crystal	symmetry	case	functional	result	experiment
zinc-blende GaP	F-43m	-	PET-OMAD-S (machine-learned potential)	mean linear thermal expansion coefficient at 300 K 4.748 10⁻⁶/K; mean Grüneisen parameter at 300 K 0.618; heat capacity at constant pressure at 300 K 44.02 J/(mol K); entropy at 298.15 K 54.28 J/(mol K)	linear thermal expansion coefficient = 5.3 10⁻⁶/K (zincblende, 300 K), Grüneisen parameter = 0.76 (high-temperature value, thermal expansion), heat capacity = 43.8 J/(mol K) (cubic), standard entropy = 50.5 J/(mol K) (298.15 K, adiabatic calorimetry)
YNi2Pt3	Imma, No. 74	element: Y	a learned potential, harmonic, at constant volume, on a structure that the potential relaxed and DFT didn't	harmonic heat capacity at 298 K by a learned potential 142.2 J/(mol K)	-
silver subfluoride (Ag2F)	P-3m1, No. 164	-	PBEsol	entropy at 298.15 K 116.88 J/(mol K)	-
CsTe4	P21/c	-	a learned potential, harmonic, at constant volume, on a structure that the potential relaxed and DFT didn't	harmonic heat capacity at 298 K by a learned potential 122.5 J/(mol K)	-
ScNb2As	Cmcm	-	a learned potential, harmonic, on a structure that the potential relaxed and DFT didn't	ratio of the lowest phonon gap's upper edge to its lower (1 if there is no gap) by a learned potential 1; zero-point energy by a learned potential 34.7 meV per atom; vibrational entropy at 298 K by a learned potential 118.8 J/(mol K)	-
NiTi3S6	R-3, No. 148	double counting: fixed, kelvin: 600	PBEsol+DMFT at 600 K with a fixed double counting, paramagnetic	paramagnet's gap by DMFT 0.0 eV; mass enhancement by DMFT 1.5; electronic heat capacity coefficient γ by DMFT, per formula unit 13.7 mJ/(mol K²); paramagnet's largest lasting local moment along one axis by DMFT 0.3 μB; largest instantaneous local moment along one axis by DMFT 1.51 μB	Ni0.3333TiS2 (alloy): band gap = 0 eV (a metal, no gap), Sommerfeld coefficient = 10 mJ/(mol K²)
KNa5B6O12	C2, No. 5	element: Na	a learned potential, harmonic, on a structure that the potential relaxed and DFT didn't	ratio of the lowest phonon gap's upper edge to its lower (1 if there is no gap) by a learned potential 1.23; zero-point energy by a learned potential 98.1 meV per atom; vibrational entropy at 298 K by a learned potential 451 J/(mol K); mean frequency of Na's vibrations by a learned potential 165 cm⁻¹	-
TaP	I41md, No. 109	-	PBEsol	lowest optical phonon at the zone centre (negative if imaginary) 144.5 cm⁻¹; mean linear thermal expansion coefficient at 300 K 5.031 10⁻⁶/K; mean Grüneisen parameter at 300 K 1.423; heat capacity at constant pressure at 300 K 43.30 J/(mol K); entropy at 298.15 K 48.04 J/(mol K)	-
Si4O5(PO4)2	P-1, No. 2	-	PBEsol, harmonic	ratio of the lowest phonon gap's upper edge to its lower (1 if there is no gap) by PBEsol 1.15; zero-point energy by PBEsol 102.8 meV per atom; vibrational entropy at 298 K by PBEsol 262 J/(mol K)	-
B2 IrAl	Pm-3m, No. 221	-	PET-OMAD-S (machine-learned potential)	mean linear thermal expansion coefficient at 300 K 8.412 10⁻⁶/K; mean Grüneisen parameter at 300 K 2.066; heat capacity at constant pressure at 300 K 45.30 J/(mol K); entropy at 298.15 K 55.18 J/(mol K)	-
Ta	Im-3m	-	PBEsol	mean linear thermal expansion coefficient at 300 K 6.458 10⁻⁶/K; mean Grüneisen parameter at 300 K 1.712; heat capacity at constant pressure at 300 K 25.41 J/(mol K); entropy at 298.15 K 41.36 J/(mol K)	linear thermal expansion coefficient = 6.5 10⁻⁶/K (bcc, 293 K), Grüneisen parameter = 1.75 (from cV/beta extrapolated to 0 K), heat capacity = 25 J/(mol K) (bcc, 293 K), standard entropy = 42 J/(mol K) (cubic)
WC-type ZrTe	-	-	r2SCAN+D4, quasi-harmonic to first order, at constant pressure	heat capacity at constant pressure at 300 K by r2SCAN 48.2 J/(mol K)	-
O3-NaScO2	R-3m, No. 166	-	PBEsol	lowest optical phonon at the zone centre (negative if imaginary) 167.9 cm⁻¹; mean linear thermal expansion coefficient at 300 K 13.30 10⁻⁶/K; thermal expansion coefficient across the c axis at 300 K 10.34 10⁻⁶/K; thermal expansion coefficient along the c axis at 300 K 19.23 10⁻⁶/K; mean Grüneisen parameter at 300 K 1.490; heat capacity at constant pressure at 300 K 81.96 J/(mol K)	-
LiF	Fm-3m, No. 225	-	PET-OMAD-S (machine-learned potential)	mean linear thermal expansion coefficient at 300 K 32.94 10⁻⁶/K; mean Grüneisen parameter at 300 K 1.857; heat capacity at constant pressure at 300 K 42.96 J/(mol K); entropy at 298.15 K 36.16 J/(mol K)	linear thermal expansion coefficient = 34.4 10⁻⁶/K (cubic), Grüneisen parameter = 1.64 (NaCl structure, 298 K, thermal expansion data), heat capacity = 10.04 cal/(mol K) (298 K), standard entropy = 36 J/(mol K) (cubic)
Nb6Sn2B	P-62m	element: Sn	a learned potential, harmonic, at constant volume, on a structure that the potential relaxed and DFT didn't	harmonic heat capacity at 298 K by a learned potential 202.5 J/(mol K)	-
NbIr2Al	P4/mmm, No. 123	-	PET-OMAD-S (machine-learned potential)	lowest optical phonon at the zone centre (negative if imaginary) 100.4 cm⁻¹; mean linear thermal expansion coefficient at 300 K 8.054 10⁻⁶/K; mean Grüneisen parameter at 300 K 2.193; heat capacity at constant pressure at 300 K 93.80 J/(mol K); entropy at 298.15 K 126.92 J/(mol K)	-
Li3CrO2F2	R-3m, No. 166	-	harmonic phonons (r2SCAN+U, with PBEsol+U's Born charges)	most imaginary phonon (negative, or 0 if there is none) by r2SCAN+U 0 cm⁻¹; top of the phonon spectrum by r2SCAN+U 704 cm⁻¹; mean phonon frequency by r2SCAN+U 364 cm⁻¹; ratio of the lowest phonon gap's upper edge to its lower (1 if there is no gap) by r2SCAN+U 1; zero-point energy by r2SCAN+U 67.7 meV per atom; vibrational entropy at 298 K by r2SCAN+U 128.0 J/(mol K)	-
scheelite-type CaWO4	-	-	PBEsol	lowest optical phonon at the zone centre (negative if imaginary) 72.86 cm⁻¹; mean linear thermal expansion coefficient at 300 K 10.54 10⁻⁶/K; mean Grüneisen parameter at 300 K 1.050; heat capacity at constant pressure at 300 K 114.60 J/(mol K); entropy at 298.15 K 129.96 J/(mol K)	linear thermal expansion coefficient = 14.1 10⁻⁶/K (scheelite, polycrystal, 298 to 1123 K, dilatometry), Grüneisen parameter = 1.248 (tetragonal, 293 K, Hill average of measured adiabatic single-crystal elastic constants), heat capacity = 114.1 J/(mol K) (single crystal, 298.15 K, adiabatic calorimetry), standard entropy = 126.4 J/(mol K) (298.15 K, evaluated compilation)
half-Heusler MgAgSb	-	under an applied pressure of 1.5 GPa	PBEsol	lowest optical phonon at the zone centre (negative if imaginary) 144.2 cm⁻¹; mean linear thermal expansion coefficient at 300 K 14.44 10⁻⁶/K; mean Grüneisen parameter at 300 K 1.788; heat capacity at constant pressure at 300 K 73.77 J/(mol K); entropy at 298.15 K 116.13 J/(mol K)	MgAgSb (F-43m) at ambient pressure: linear thermal expansion coefficient = 21 10⁻⁶/K (300 to 693 K, high-temperature powder X-ray diffraction)
α-CuGaO2	-	-	PET-OMAD-S (machine-learned potential)	lowest optical phonon at the zone centre (negative if imaginary) 121.2 cm⁻¹; mean linear thermal expansion coefficient at 300 K 7.290 10⁻⁶/K; thermal expansion coefficient across the c axis at 300 K 10.87 10⁻⁶/K; thermal expansion coefficient along the c axis at 300 K 0.128 10⁻⁶/K; mean Grüneisen parameter at 300 K 1.131; heat capacity at constant pressure at 300 K 78.56 J/(mol K)	-
CaMg3Se4	P3m1	-	harmonic phonons (PBEsol, with r2SCAN's Born charges)	ratio of the lowest phonon gap's upper edge to its lower (1 if there is no gap) by PBEsol 1.2; zero-point energy by PBEsol 32.1 meV per atom; vibrational entropy at 298 K by PBEsol 280.0 J/(mol K); harmonic heat capacity at 298 K by PBEsol 185.6 J/(mol K)	-
Na2Ag3Sb5Te10	C2/m, No. 12	temperature: 600	PET-OMAD, anharmonic (SCPH), on a structure that the potential relaxed and DFT didn't	vibrational entropy at 600 K by SCPH in a learned potential 1314 J/(mol K); temperature from which it is stable by SCPH in a learned potential 0.0 K; anharmonicity σ, without zero-point motion, at 600 K by SCPH in a learned potential 0.50	-
NaYSe2	R-3m, No. 166	-	LDA	lowest optical phonon at the zone centre (negative if imaginary) 129.2 cm⁻¹; mean linear thermal expansion coefficient at 300 K 17.29 10⁻⁶/K; thermal expansion coefficient across the c axis at 300 K 12.98 10⁻⁶/K; thermal expansion coefficient along the c axis at 300 K 25.92 10⁻⁶/K; mean Grüneisen parameter at 300 K 1.397; heat capacity at constant pressure at 300 K 97.80 J/(mol K)	-
3R-CuInO2	-	temperature: 300	self-consistent phonons (a learned potential corrected by r2SCAN, on DFT's structure as the potential relaxed it when warm)	vibrational free energy at 300 K by SCPH in a potential corrected to r2SCAN 21.7 meV per atom; vibrational entropy at 300 K by SCPH in a potential corrected to r2SCAN 95.2 J/(mol K); temperature from which it is stable by SCPH in a potential corrected to r2SCAN 0.0 K	-
Na3ErCl6	Fddd	-	r2SCAN+rVV10, harmonic, at constant volume	harmonic heat capacity at 298 K by r2SCAN 237 J/(mol K)	-
ordered AlSb0.75P0.25	P-43m, No. 215	-	PBEsol	mean linear thermal expansion coefficient at 300 K 3.813 10⁻⁶/K; mean Grüneisen parameter at 300 K 0.498; heat capacity at constant pressure at 300 K 44.80 J/(mol K); entropy at 298.15 K 60.84 J/(mol K)	-
ScHfIr8	Amm2, No. 38	-	PBEsol, quasi-harmonic to first order, at constant pressure	heat capacity at constant pressure at 300 K by PBEsol 247 J/(mol K)	-
3C-SiC	F-43m, No. 216	-	PET-OMAD-S (machine-learned potential)	mean linear thermal expansion coefficient at 300 K 2.376 10⁻⁶/K; mean Grüneisen parameter at 300 K 0.690; heat capacity at constant pressure at 300 K 27.44 J/(mol K); entropy at 298.15 K 17.420 J/(mol K)	linear thermal expansion coefficient = 4.2 10⁻⁶/K (3C), heat capacity = 26.8 J/(mol K) (β (3C), single crystal), standard entropy = 17 J/(mol K) (β, 298.15 K); SiC (phase not stated): Grüneisen parameter = 0.76 (300 K)
Hf2Ta5Ga	P4/mmm, No. 123	-	PET-OMat, harmonic, at constant volume, on a structure that the potential relaxed and DFT didn't	harmonic heat capacity at 298 K by a learned potential 194.4 J/(mol K)	-
D022 NbNi3	-	-	PBEsol	entropy at 298.15 K 114.44 J/(mol K)	-
chalcopyrite CuInTe2	-	-	PET-OMAD-S (machine-learned potential)	lowest optical phonon at the zone centre (negative if imaginary) 46.39 cm⁻¹; mean linear thermal expansion coefficient at 300 K 7.559 10⁻⁶/K; mean Grüneisen parameter at 300 K 0.815; heat capacity at constant pressure at 300 K 97.24 J/(mol K); entropy at 298.15 K 175.88 J/(mol K)	linear thermal expansion coefficient = 7.1 10⁻⁶/K (chalcopyrite, 300 K), standard entropy = 180.8 J/(mol K) (298 K, integrated from measured Cp, low-temperature calorimetry)
Li2NiF4	I4/mmm, No. 139	-	harmonic phonons (r2SCAN+U, with PBE+U's Born charges)	ratio of the lowest phonon gap's upper edge to its lower (1 if there is no gap) by r2SCAN+U 1; zero-point energy by r2SCAN+U 54.6 meV per atom; vibrational entropy at 298 K by r2SCAN+U 148.4 J/(mol K); harmonic heat capacity at 298 K by r2SCAN+U 145.6 J/(mol K)	-